First-principles data

Calculations on Y7AsS5 in Cmcm with r2SCAN yield an yttrium 4d density of states at the Fermi energy per eV per yttrium atom of 0.70, an arsenic 4s density of states at the Fermi energy per eV per arsenic atom of 0.008, an arsenic 4p density of states at the Fermi energy per eV per arsenic atom of 0.058 and a sulfur 3p density of states at the Fermi energy per eV per sulfur atom of 0.062. Calculations on VInTe2O8 in P2_1/c with r²SCAN and r²SCAN+rVV10 yield an optical permittivity ε_opt of 4.47, a vibrational part of the static dielectric constant of 12.7, an optical refractive index of 2.11, a linear birefringence of 0.193, a reflectivity below the band gap of 0.128 and an electronic dipole polarizability of 21.3 Å³ per formula unit. With r2SCAN, we obtain for Sn2AlBa2 in C2/m an Al-site Vzz of -1.14 ×10²¹ V/m², an aluminum electric field gradient (EFG) asymmetry parameter of 0.48, an Al quadrupolar coupling constant CQ (absolute value) of 4.06 MHz and a frequency of the uppermost Al NQR line of 1.17 MHz. Calculations on a Cs interstitial in AgCsO in I4/mmm with HSE06 yield a (+/0) level relative to the valence band maximum of 2.62 eV and a (+/0) level's depth below the conduction band minimum of 0.12 eV. With r2SCAN, we obtain for Sc5CsS8 in C2/m (temp. 600 K) an a-axis lattice thermal conductivity of 1.1 W/(m K), a κL along b of 2.4 W/(m K) and a lattice thermal conductivity along the c axis of 0.92 W/(m K). With HSE06, we obtain for a Si–vacancy defect pair (Si_Y–V_Y) in cubic yttria in Ia-3 a metastable (-/2-) level relative to the valence band maximum of 1.59 eV, a metastable (-/2-) level's depth below the conduction band minimum of 4.07 eV, a metastable (2-/3-) level relative to the valence band maximum of 5.55 eV and a metastable (2-/3-) level's depth below the conduction band minimum of 0.10 eV. Calculations on electrons in TlCu2TaS4 in Ama2 with HSE06+SOC yield a thermopower S with 1e+18 carriers/cm³ at 900 K of -730 uV/K, a thermopower S with 1e+19 carriers/cm³ at 900 K of -532 uV/K, a thermopower S with 1e+20 carriers/cm³ at 900 K of -335 uV/K and a thermopower S with 1e+21 carriers/cm³ at 900 K of -148 uV/K. With r²SCAN and HSE06, we obtain for TaGdNaKO5 in P4/nmm an εs of 13. With r2SCAN, we obtain for IrMn8Nb3 in P3m1 a plasma frequency ωp of 0.85 eV, an RMS Fermi velocity of 0.75 ×10⁵ m/s, a ρ0 × λ of 56.5 ×10⁻¹⁶ Ω m², an ωp,min of 0.80 eV, a largest intraband plasma frequency of 0.94 eV and a figure of merit ρλ along the optimal transport axis of 48.7 ×10⁻¹⁶ Ω m². With LAK, we obtain for MoHf4 in R-3m a cell volume per atom of 22 Å3/atom. Calculations on copper antimony ditelluride in P3m1 with r²SCAN+rVV10 yield a formation energy of -0.1 eV/atom. With r²SCAN+rVV10, we obtain for ZnGa2Te4(100)/BaZrN2(001) a W_sep of 0.55 J/m2, a shortest interatomic distance across the interface of 2.17 Å and a dipole potential step across the interface of 3.26 eV. Calculations on C10H8BI2N2 in P-1 with BEEF-vdW yield a lowest ω_opt(Γ) (< 0 if imaginary) of 22.94 cm^-1. With HSE06, we obtain for a (001)-oriented surface of scottyite (Cu2BaSi2O7) (terminated by 2 O, with BaO2 (out of BaSi2O2), O, 2 Si (out of BaSi2O2) and 2 Cu beneath, from the bulk band edges) a VBM depth below vacuum of 8.3 eV. With r2SCAN, we obtain for Pd2YSi2 in I4/mmm a per cent change in a-axis length for a unit-cell volume change of 1 per cent of 0.43 and a % change in c per 1% change in cell volume of 0.14. Calculations on holes in the valence band of GaPt2Ti2Sb in I-42d with r²SCAN+SOC (remark: The undoped crystal's own electrons and holes change the coefficient by 10 μV/K or more up to 10¹⁸ per cm³ at 600 K and up to 10¹⁹ at 900 K, and the second set's often at heavier doping and lower temperature too. Those values hang on the gap, and on giving electrons and holes the same relaxation time. HSE06 gives these bands a gap of 1.34 eV) yield a thermopower S with 1e+18 carriers/cm³ at 300 K of 623 uV/K, a thermopower S with 1e+19 carriers/cm³ at 300 K of 425 uV/K, a thermopower S with 1e+20 carriers/cm³ at 300 K of 233 uV/K and a thermopower S with 1e+21 carriers/cm³ at 300 K of 79 uV/K. With r²SCAN, against HSE06's band edges, we obtain for a Ta substitutional on W in MoWO6 in Amm2 a donor energy level below the bottom of the conduction band of 1.65 eV, an acceptor transition level relative to the valence band maximum of 1.07 eV and an energy separation between the deepest defect level and the nearest band edge of 1.07 eV. With PBEsol, we obtain for Al3Hg3S3IBr2 in P31m a formation energy of -0.7 eV/atom. Calculations on marcasite-type ruthenium diantimonide with r²SCAN+rVV10 yield a lattice parameter a of 5.964 Å, a b lattice parameter of 6.693 Å and a lattice parameter c of 3.197 Å. When it is measured, a = 5.951, b = 6.674, c = 3.179 Å (X-ray diffraction, on the paper's own axes). Calculations on MnCuYGe2 in I-4m2 with LDA yield a formation energy of -0.5 eV/atom. Calculations on Cr3Mo3W6C7N5 in P1 with HSE06 yield a cell volume per atom of 10 Å3/atom. Calculations on MgAgP in F-43m with r2SCAN yield an rms vibrational amplitude of magnesium along a single axis at T = 0 K of 0.060 Å, an rms vibrational amplitude of silver along a single axis at T = 0 K of 0.049 Å and an rms vibrational amplitude of phosphorus along a single axis at T = 0 K of 0.052 Å. With r²SCAN+SOC, we obtain for holes in the valence band of NiTaB2 in Pnma (remark: The undoped crystal's own electrons and holes change the coefficient by 10 μV/K or more up to 10²¹ per cm³ at 300 K, up to 10²¹ at 600 K and up to 10²¹ at 900 K, and the second set's often at heavier doping and lower temperature too. Those values hang on the overlap, and on giving electrons and holes the same relaxation time. r2SCAN can close a real gap. HSE06 gives these bands no gap) a thermopower S with 1e+18 carriers/cm³ at 900 K of 1 uV/K, a thermopower S with 1e+19 carriers/cm³ at 900 K of 1 uV/K, a thermopower S with 1e+20 carriers/cm³ at 900 K of 1 uV/K and a thermopower S with 1e+21 carriers/cm³ at 900 K of 4 uV/K. With r2SCAN, we obtain for MnCa2Ge2 in C2/m an average partial charge on calcium by Bader partitioning of 1.35 e, an average partial charge on manganese by Bader partitioning of 0.32 e and an average partial charge on germanium by Bader partitioning of -1.51 e. With r²SCAN+rVV10, we obtain for La6SbSe3S2 in C2/m a formation energy of -2.2 eV/atom. With r2SCAN, we obtain for V3CSb in Cmcm a Fermi-level density of states g(EF) in the presence of SOC of 0.61 per eV per atom. With r2SCAN, we obtain for Ga3Ni5La2 in Ibam a real dielectric function ε1(633 nm) of -7.9 and an ε2 at 633 nm of 19. Calculations on a Cl substitutional on O in double perovskite calcium orthotellurate (Wyckoff 4e, fractional coordinates (0.26, 0.73, 0.43), defect formation energy minimized over allowed chemical potentials) with r²SCAN with HSE06 band edges yield a charge-state +1 formation energy (EF at the VB maximum) of -0.48 eV, a charge-state 0 formation energy (EF at the VB maximum) of 3.44 eV and a charge-state -1 formation energy (EF at the VB maximum) of 7.47 eV. Calculations on Ti2Se in P6_3/mmc (at the lattice parameters of Hf2Se) with PBEsol yield a c-axis resistivity–mean free path product of 90.34 10⁻¹⁶ Ω m². Calculations on GaRh4HfMg2 in P4/mmm with r2SCAN yield a Hf-site Vzz of 1.10 ×10²¹ V/m², a hafnium electric field gradient (EFG) asymmetry parameter of 0.00, a Hf quadrupolar coupling constant CQ (absolute value) of 89.9 MHz, a frequency of the uppermost Hf NQR line of 19.3 MHz, a Rh-site Vzz of -3.21 ×10²¹ V/m² and a rhodium electric field gradient (EFG) asymmetry parameter of 0.71. Calculations on UPdCaSe3 in P2_1/m with r2SCAN yield an average partial charge on calcium by Bader partitioning of 1.51 e, an average partial charge on palladium by Bader partitioning of -0.17 e, an average partial charge on uranium by Bader partitioning of 1.87 e and an average partial charge on selenium by Bader partitioning of -1.07 e. Calculations on V4GaGeC2 in P-6m2 with MS0 yield an electronic DOS in a window of about ±0.2 eV centered on the Fermi energy of 0.493 states/eV per atom.